Computed values

SCAN predicts that Pt<sub>3</sub>BaGe (I4mm, no. 107) (lattice parameters set to BaAu<sub>3</sub>Ge values) has a calculated energy gap of 0.00 eV.
HSE06 predicts that TcLaBaN<sub>4</sub> (P2<sub>1</sub>/m, no. 11) has a calculated energy gap of 2.84 eV.
Experimentally, CoTe2 (Pnnm) has a band gap of 0 eV (a metal, no gap). HSE12 predicts that CoTe<sub>2</sub> (Pa-3, no. 205) has a calculated energy gap of 0.00 eV.
In the lab, PbTe (Fm-3m) shows a band gap of 0.31 eV (rock salt, 300 K). PBEsol predicts that B1 PbTe has a calculated energy gap of 0.65 eV.
HSE06 gives SnCsSb (R3m, no. 160) a calculated energy gap of 0.61 eV.
r²SCAN predicts that AlZn<sub>2</sub>Sr<sub>4</sub>Si<sub>5</sub> (P-6m2, no. 187) has a calculated energy gap of 0.00 eV.
LDA predicts that ScCaAgF<sub>6</sub> (P3, no. 143) has a calculated energy gap of 3.52 eV.
Experimentally, Sm2O3 (Ia-3) has a band gap of 5.0 eV (cubic). HSE06 predicts that Sm<sub>2</sub>O<sub>3</sub> (Ia-3, no. 206) (remark: 4f levels left out) has a calculated energy gap of 5.26 eV.
HSE06 predicts that ErSO<sub>5</sub>H (P2<sub>1</sub>/c, no. 14) (remark: 4f levels left out) has a calculated energy gap of 7.73 eV.
HSE06 gives Sn<sub>2</sub>CuBa (R-3m, no. 166) a calculated energy gap of 0.00 eV.
LDA gives Hg2SSe (I41/amd) a calculated energy gap of 0.00 eV.
Experimentally, unstrained MoGe2 (phase not stated) has a band gap of 0 eV (metallic, no gap). HSE06 gives β-MoGe2 (I4/mmm) (+3% uniaxial strain along [100]) a calculated energy gap of 0.00 eV.
r²SCAN predicts that CoRu<sub>3</sub>MoTi<sub>3</sub> (P4mm, no. 99) ((100) in-plane biaxial strain of +3%) has a calculated energy gap of 0.00 eV.
GW (G₀W₀@HSE06) gives CaIn2P2 (P63/mmc) a calculated energy gap of 1.40 eV.
HSE06 predicts that magnetoplumbite-type Ga<sub>12</sub>PbO<sub>19</sub> has a calculated energy gap of 4.04 eV.
r²SCAN predicts that Au<sub>3</sub>Pd<sub>2</sub>Mg<sub>3</sub> (Pmmm, no. 47) has a calculated energy gap of 0.00 eV.
r²SCAN gives NiLaGe<sub>2</sub>Si (I4mm, no. 107) a calculated energy gap of 0.00 eV.
When ScCuO2 (R-3m) is measured, the optical gap is 3.88 eV (3-layer polytype, powder, UV-vis absorption spectra). HSE06 predicts that 3R-ScCuO<sub>2</sub> has a calculated energy gap of 3.63 eV.
HSE06 predicts that AgP<sub>3</sub>S<sub>6</sub> (P2/c, no. 13) has a calculated energy gap of 2.73 eV.
evGW0@r2SCAN gives Sn<sub>2</sub>Zn<sub>2</sub>As<sub>3</sub>P (C2, no. 5) a calculated energy gap of 0.97 eV.
HSE06 gives C13H9CoNO5 (Imma) a calculated energy gap of 3.15 eV.
vdW-DF gives the (110) surface of Sr4CaO5 (I4/m) (22.6 Å film) a calculated energy gap of 2.66 eV.
Experimentally, Ba2GaSe4 (P21/c) has a band gap of 1.63 eV (UV/vis/NIR diffuse reflectance). CAM-B3LYP gives Ba2GaSe4 (P21/c) (on the r2SCAN+rVV10 structure) a calculated energy gap of 4.68 eV.
HSE12s gives the (110) surface of CaAuBi (F-43m) (4.8 Å film) (remark: doubtful: the gap is so narrow that the bands may be crossed or inverted) a calculated energy gap of 0.12 eV.
HSE06 gives SnGa<sub>4</sub>O<sub>7</sub> (Pmn2<sub>1</sub>, no. 31) a calculated energy gap of 3.90 eV.
HSE06 predicts that CH8BeF4LiNO (P2_1/c) has a calculated energy gap of 8.02 eV.
When SnSe2 (P-3m1) is measured, the band gap is 1.03 eV (CdI2 type, single crystal, 77 K, indirect, forbidden transitions, phonon energy ignored, optical absorption edge). HSE06 gives 1T-SnSe2 (P-3m1) a calculated energy gap of 0.83 eV.
TASK gives ZnSbS<sub>3</sub> (C2/m, no. 12) a calculated energy gap of 0.71 eV.
HSE06 predicts that HgAc<sub>2</sub>O<sub>2</sub>S<sub>2</sub> (P-3m1, no. 164) has a calculated energy gap of 2.88 eV.
r²SCAN predicts that VTaGe (Imma, no. 74) (uniaxially strained by -2.4% along [100]) has a calculated energy gap of 0.00 eV.
Measurements on FeLuO3 (Pnma) find an optical gap of 2.06 eV (taking the gap as direct, at an unstated temperature, from a Tauc plot of absorbance, on a powder). r2SCAN+U predicts that orthorhombic FeLuO<sub>3</sub> (Pnma, no. 62) has a calculated energy gap of 2.74 eV.
r2SCAN+rVV10 predicts that CdK<sub>2</sub>Te<sub>2</sub> (Ibam, no. 72) has a calculated energy gap of 2.34 eV.